Simulation summary

- monoclinic Sn₂Zn₄La₃ (C2/m, #12): r2SCAN unscreened plasma energy of free electrons 2.08 eV, least unscreened plasma energy over polarisations 1.53 eV, lowest plasmon 12.50 eV, sunlight absorbed by an opaque piece 49 %, daylight through a 10 nm film 28 %, width of hyperbolic range 0.00 eV
- tetragonal Ir₃Co (P4/mmm, #123): r2SCAN interband ε2 (3 eV) 17, interband ε2 (5 eV) 6.6
- orthorhombic RhIr₂W (Cmcm, #63): PBEsol energy of formation -0.35 eV per atom
- tetragonal IrSc₂Ge₂ (P4/mbm, #127): r2SCAN colour CIELAB (L*) 72, colour CIELAB (a*) 3, colour CIELAB (b*) -2, colour CIELAB (C*) 4
- rhombohedral YRbO₂ (R-3m, #166), O vacancy defect (Vac_{O}), in the growth that favours it most: r²SCAN with HSE06 band edges (remark: further charges may be stable) formation energy with Fermi level in mid gap 1.06 eV
- tetragonal AuAgCaSi₂ (I-4m2, #119): r2SCAN field gradient Vzz (Si) 0.87 ×10²¹ V/m²
- rhombohedral Zn₄CdSe₅ (R3m, #160), In-on-Cd substitution (In_{Cd}), in the growth that favours it most: r²SCAN with HSE06 band edges formation energy with Fermi level at valence band top (charge +1) -1.16 eV, formation energy with Fermi level at valence band top (charge 0) 0.72 eV, formation energy with Fermi level at valence band top (charge -1) 3.14 eV
- tetragonal Rh₂MnNb (P4/mmm, #123): r2SCAN volume 14.8 Å³ per atom
- trigonal Ca₂BaAs₂ (P-3m1, #164): r²SCAN+rVV10 shear modulus 23.2 GPa, Young's modulus 58.2 GPa, Poisson ratio 0.26, density 3.75 g/cm³, hydrostatic bulk modulus 39.5 GPa, universal anisotropy index 0.42
- HfSiO4 (I41/amd), temperature: 300: r2SCAN lattice thermal conductivity in its best direction at 300 K by the Boltzmann equation in r2SCAN 22.20 W/(m K), mean lattice thermal conductivity with one isotope of each element at 300 K by the Boltzmann equation in r2SCAN 20.43 W/(m K), share of the heat-carrying phonons' scattering that is by four-phonon collisions at 300 K by the Boltzmann equation in r2SCAN 3.3 %, free path beyond which half of the heat is carried at 300 K by the Boltzmann equation in r2SCAN 89.1 nm, lattice thermal conductivity along a at 300 K by the Boltzmann equation in r2SCAN 19.33 W/(m K), lattice thermal conductivity along b at 300 K by the Boltzmann equation in r2SCAN 19.33 W/(m K) [experimental value: thermal conductivity 11 W/(m K) (polycrystal, 295 K)]
- trigonal SnTlCsF₆ (P312, #149): LDA computed smallest direct gap 4.786 eV
- hexagonal Al₃Au₂PdHf₃ (P-62m, #189): r2SCAN permittivity at 633 nm (ε1) 2.8, permittivity at 633 nm (ε2) 21
- cubic YLiCs₂At₆ (Fm-3m, #225): r²SCAN+rVV10 mean Bader charge (Cs) 0.84 e, mean Bader charge (Li) 0.90 e, mean Bader charge (Y) 1.89 e, mean Bader charge (At) -0.75 e
- monoclinic Sn₃O₄ (P2₁/c, #14), -1% uniaxial strain along [001]: rVV10 volume 17.2 Å³ per atom
- monoclinic Nb₃CaO₈ (100) (Cm, #8), terminated by half a layer of Ca over O: r2SCAN work function 2.58 eV
- orthorhombic BeRb₂Po₂ (Ibam, #72): HSE06 computed least direct gap 2.39 eV, computed band gap with spin-orbit coupling 1.67 eV, computed least direct gap with spin-orbit coupling 1.69 eV
- KSnSe2S (P-1): r2SCAN (remark: doubtful: the cell and its end members may not have kept one structure) energy of mixing from KSnS3 and KSnSe3 in the P-1 structure 13.76 meV/atom
- tetragonal CuCs₂BrCl₆ (I4/mmm, #139), +1.5% shear strain between [001] and [100]: PBEsol computed band gap 0.53 eV
- monoclinic Bi₂BaO₄ (001) (C2/m, #12), terminated by O over BaBi, from the bulk band edges: HSE06 surface ionization energy 5.34 eV
- NiAlS2 (I212121): r2SCAN effective density of valence states at 300 K 1.4e+19 per cm³, distance to the next valence band of its spin 0.67 eV, distance to the valence top of the other spin 0.66 eV
- TlAlSnTe3 (Cmcm): r²SCAN+rVV10 energy of formation -0.41 eV per atom
- tetragonal In₂Ba₄Te₂Se₅ (P4/mbm, #127): HSE06 computed band gap 2.66 eV
- orthorhombic Cd₂Ba₅Sb₅F (Cmcm, #63): r²SCAN+rVV10 elastic constant (C11) 78.2 GPa, elastic constant (C12) 24.7 GPa, elastic constant (C13) 26.9 GPa, elastic constant (C22) 55.6 GPa, elastic constant (C23) 24.2 GPa, elastic constant (C33) 60.4 GPa
- monoclinic Mg₃SrGeN₄ (Cm, #8): r2SCAN nearest neighbours (Ge–N) 1.82 Å, nearest neighbours (Mg–N) 2.01 Å, nearest neighbours (Sr–N) 2.66 Å